Q: What does PBEsol give for IrNiCu2 in C2/m (-1% biaxial strain in the (100) plane)?
A: The cell volume per atom is 11.7 Å^3/atom.

When In4(P2S6)3 (P21/c) is measured, the volume is 22.39 Å³/atom (diffraction).
Q: What does PBE give for In4(P2S6)3 in P2_1/c?
A: The cell volume per atom is 26.6 Å^3/atom.

Task: estimate the r2SCAN+rVV10 result for K2Na2CeS4 in C2/m.
Answer: cell volume per atom 28.8 Å^3/atom

Q: What does MACE-MPA-0 (machine-learned potential) give for InAl2NP2 in I-4m2 (uniaxial strain ε = -3% along [001])?
A: The cell volume per atom is 17.9 Å^3/atom.

Q: What does r2SCAN give for La14Ru3Pt6 in P3m1?
A: The cell volume per atom is 28.7 Å^3/atom.

Task: estimate the SevenNet-l3i5 (machine-learned potential) result for Ta4Mo in R-3m (+0.75% uniaxial strain along [11-20]).
Answer: cell volume per atom 17.8 Å^3/atom

Task: estimate the r2SCAN result for EuHgPb in P63mc.
Answer: cell volume per atom 29.2 Å^3/atom

Q: What does r2SCAN give for Cd6SSe4Te in Cm (4.5 GPa)?
A: The cell volume per atom is 22.2 Å^3/atom.